DFT results

TiMnRbCl6 [C2/c, monoclinic] by r2SCAN+U+rVV10 → average manganese spin moment with its induced spin polarisation included 5 μ_B, average titanium spin moment with its induced spin polarisation included 1 μ_B
MgMnSnO4 [Imma] by r2SCAN+U → elastic constant C11 203 GPa, elastic constant C12 78.1 GPa, elastic constant C13 111 GPa, elastic constant C22 281 GPa, elastic constant C23 116 GPa, elastic constant C33 205 GPa
GeO [P212121] by r2SCANh → theoretical direct gap Eg^dir 1.73 eV, ρ 4.80 g/cc, formation energy with respect to competing phases 218 meV per atom
Ta2ZrB4 [Immm, orthorhombic] by r²SCAN → elastic constant C11 574 GPa, elastic constant C12 168 GPa, elastic constant C13 106 GPa, elastic constant C22 494 GPa, elastic constant C23 150 GPa, elastic constant C33 592 GPa
Mn2O5As [C2/c, monoclinic] by r²SCAN → bulk elastic modulus 111 GPa
Li2SO4·H2O [P21, monoclinic] by BLYP → static dielectric constant 5.1; vs lab value: static permittivity 6.5 (298 K, component 33)
Rh2P [Fm-3m, cubic] by linear response in r2SCAN → e-ph coupling parameter λ from the r²SCAN meta-GGA 0.18
ordered Al0.5Ga0.5P0.5As0.25Sb0.25 [Pmm2, orthorhombic] by LAK → atomic volume 23.8 A^3/atom
PdK2F6 [P-3m1, trigonal], valence-band holes by HSE06 with spin–orbit coupling (remark: The holes are so heavy that they may hop rather than move in bands, which the calculation assumes) → peak relaxation-time-normalized power factor at 300 K 11 ×10¹⁰ W/(m K² s), peak relaxation-time-normalized power factor at 600 K 9.6 ×10¹⁰ W/(m K² s), peak relaxation-time-normalized power factor at 900 K 8.9 ×10¹⁰ W/(m K² s)
C8H6ClN3O2S4 [P-1, triclinic] by HSE06 → theoretical band gap Eg 2.13 eV
ordered K0.5Na0.5SbO2 [C2, monoclinic] by r²SCAN → effective mass of electrons 0.74 m_e
Cu2CaO4 [I41/a, tetragonal] by strained cells' stresses (r2SCAN) → longitudinal modulus CL as entered in AMSET 212 GPa
F-43m InP(111)B on Cmm2 V2MoO8(010) by r2SCAN+rVV10 → separation work 0.791 J m⁻², d_min (film–substrate) 2.09 Å
CuIrRhTi [F-43m, cubic] by r²SCAN → Ti-3d N(EF) per eV per Ti atom 0.79, Rh-4d N(EF) per eV per Rh atom 0.73, Ir-5d N(EF) per eV per Ir atom 0.69, Cu-3d N(EF) per eV per Cu atom 0.42
LiAlC2N4 [Pbcn, orthorhombic] by r²SCAN → energy above hull (E_hull) 0.0 meV per atom, cohesion energy 5.60 eV per atom, ρ 2.39 g/cc
GaAl2Ag3Au3Y3 [Imm2, orthorhombic] by rev-vdW-DF2 → theoretical band gap Eg 0.00 eV
Sc6Si2GeSe3 [C2/m, monoclinic] by PET-OMat-S (machine-learned potential) → atomic volume 20.8 A^3/atom
Hf3Ge2 [P4/mbm, tetragonal] by r²SCAN → unscreened free-carrier plasma energy ħω_p 3.45 eV, smallest principal value of unscreened ħω_p 3.28 eV, lowest plasmon energy ħω_pl 18.68 eV, solar energy absorption of an opaque layer 49 %, T_vis of a 10 nm film 27 %, width of the energy range where the principal components of Re ε differ in sign 0.00 eV
A-La2O3, yttrium substitutional on lanthanum (YLa), in the growth regime where the defect forms most readily by r2SCAN with HSE06 band edges (remark: further charges may be stable) → formation energy for EF in the middle of the band gap 0.40 eV
La8P3Te3S [R-3m, rhombohedral] by r2SCAN+rVV10 → S quadrupolar coupling constant CQ (absolute value) 0.199 MHz, highest nuclear quadrupole resonance frequency of sulfur 0.100 MHz
amorphous La61Al29Ba10 oxide by r2SCAN+rVV10 (remark: a learned potential made the glass) → phonon heat capacity Cv(100 K) in the harmonic approximation 0.185 kJ/(kg K), phonon heat capacity Cv(150 K) in the harmonic approximation 0.259 kJ/(kg K), phonon heat capacity Cv(200 K) in the harmonic approximation 0.312 kJ/(kg K), phonon heat capacity Cv(250 K) in the harmonic approximation 0.349 kJ/(kg K), phonon heat capacity Cv(300 K) in the harmonic approximation 0.376 kJ/(kg K), phonon heat capacity Cv(400 K) in the harmonic approximation 0.410 kJ/(kg K)
CrCl2 [Pnnm, orthorhombic] by rev-vdW-DF2 → a 5.874 Å, unit-cell parameter b 6.577 Å, lattice parameter c 3.411 Å; vs lab value: a = 5.957, b = 6.621, c = 3.48 Å (diffraction, on the paper's own axes)
PbNb2O6 [Pbcn] by r²SCAN → atomic volume 13.7 A^3/atom; vs lab value: PbNb2O6 (R3m): volume 13.62 Å³/atom (diffraction)
NbTa2Ge2Si4 [C222] by PBEsol → E_form -0.52 eV per atom
BaSrZn2O2Se2 [P3m1], Cr on Zn's site, site 1c at 2/3 1/3 0.77 by r2SCAN with HSE06 band edges (remark: further charges may be stable) → zero-phonon line energy E_ZPL for capture of a hole by the defect with charge 0 1.59 eV, E_rel (h⁺ capture at q = 0) 0.63 eV, average phonon energy for hole capture in charge state 0 46 meV, lower bound on the Huang–Rhys factor S for hole capture in charge state 0 13.8, classical activation energy for non-radiative capture of a hole by the defect with charge 0 0.36 eV, luminescence peak if a centre of charge 0 captures a hole radiatively 0.96 eV
ZnSr2Ge2O7 melilite by r²SCAN → powder SHG coefficient 0.07 pm/V, maximum second-order NLO coefficient d for co-polarized fundamental and SH waves 0.09 pm/V, nonlinear optical Miller delta δM 0.008 pm/V
Na2TeO4 [Pbcn, orthorhombic], evaluated at temperature T = 300 K by r²SCAN → lattice thermal conductivity along the a axis 1.1 W/mK, phonon thermal conductivity along b 0.90 W/mK, κL,c 2.2 W/mK
InAlPAs [R3m] by r²SCAN → atomic volume 24.3 A^3/atom
Ni2PdCo3(11-20) surface [P3m1, trigonal], 6.3 Å thick by PBEsol → γ_surf 2.39 J m⁻²
C2H8Cl2N4NiS2 [Cc] by r2SCAN+rVV10 → valence-band effective DOS at 300 K 2.9e+20 cm^-3, separation of the two highest valence bands in the VBM spin channel 0.02 eV, energy offset to the valence-band maximum of the other spin channel 0.28 eV
LaPdP [P63/mmc], (10-10) surface, ending in half a plane of La over PdP by r²SCAN → mean of the two principal surface stresses (tension positive) -0.8 N/m
TaVO4 [I41md] by HSE06 → theoretical band gap Eg 2.77 eV